Q: What does r²SCAN give for Rb2AgF5 (space group P4/mmm)?
A: The lattice parameter a is 5.984 Å, the c is 4.353 Å, the crystallographic density D_x is 3.982 g/cm³, the average nearest-neighbor distance is 2.274 Å, the distance from rubidium to the closest atom in its first coordination shell is 2.992 Å and the longest center-to-vertex distance in the Rb coordination polyhedron is 3.037 Å.

Q: What does r²SCAN give for Mg2Rh5CoB2 (space group P4/mbm)?
A: The lattice parameter a is 9.317 Å and the c is 2.899 Å.

Task: estimate the optB86b-vdW result for layered perovskite Sr2TiO4.
Answer: lattice parameter a 3.887 Å and c 12.583 Å
Experimentally, it has a = 3.886, c = 12.597 Å (K2NiF4 type).

Q: What does SCAN give for hexagonal InGaO3?
A: The lattice parameter a is 3.319 Å and the c is 12.031 Å.
In experiments on it, a = 3.31, c = 12.039 Å (database record of J. Inorg. Nucl. Chem. 30).

Q: What does r²SCAN give for Mg2Pb (space group Fm-3m)?
A: The lattice parameter a is 6.824 Å, the crystallographic density D_x is 5.348 g/cm³ and the average nearest-neighbor distance is 2.955 Å.
Measurements on Mg2Pb (Fm-3m) find a = 6.81 Å (anti-fluorite, 298 K) and a density of 5.1 g/cm³ (antifluorite).

Q: What does r²SCAN give for Rh2O3(II)-type In2O3 (under biaxial strain of +1.5% in the (001) plane)?
A: The lattice parameter a is 8.094 Å, the cell parameter along the b axis is 5.599 Å, the c is 5.538 Å, the crystallographic density D_x is 7.348 g/cm³, the average nearest-neighbor distance is 2.149 Å and the distance from oxygen to the closest atom in its first coordination shell is 2.135 Å.
In experiments on In2O3 (Pbcn), a = 7.929, b = 5.482, c = 5.59 Å (powder, on the paper's own axes). In experiments on unstrained In2O3 (D5_3, Ia-3), the density is 7.179 g/cm³.

Task: estimate the BLYP result for HgCdSBr (space group Cmmm).
Answer: lattice parameter a 12.216 Å, cell parameter along the b axis 50.280 Å and c 4.321 Å

Task: estimate the GGA-PBEsol result for Zr2MnZn (space group P4/mmm) (under 7.5 GPa).
Answer: lattice parameter a 4.437 Å, c 3.220 Å, crystallographic density D_x 7.933 g/cm³ and average nearest-neighbor distance 2.741 Å

Task: estimate the HSE06 result for Pb2CdSnTe4 (space group R3m) (-1% uniaxial strain along [0001]).
Answer: lattice parameter a 4.524 Å, c 43.42 Å, crystallographic density D_x 7.482 g/cm³ and average strain perpendicular to the loading direction 0.332 %

Task: estimate the r²SCAN result for Y4SnTe4 (space group C2/m) (under biaxial strain of -1.5% in the (100) plane).
Answer: lattice parameter a 14.72 Å, cell parameter along the b axis 4.315 Å, c 10.60 Å, crystallographic density D_x 5.584 g/cm³, average nearest-neighbor distance 3.064 Å and distance from yttrium to the closest atom in its first coordination shell 3.043 Å

Task: estimate the r²SCAN result for Sn on the Si site (SnSi) in WTi2C2Si (space group P63/mmc) (1/8 substitution).
Answer: lattice parameter a 3.086 Å, c 17.66 Å, mean dopant-site bond length (CN = 6) 2.789 Å and atomic volume change ΔΩ/Ω_0 1.320 %

Task: estimate the rVV10 result for VN2F4 (space group P-1).
Answer: lattice parameter a 3.081 Å, crystallographic density D_x 2.403 g/cm³ and average nearest-neighbor distance 1.630 Å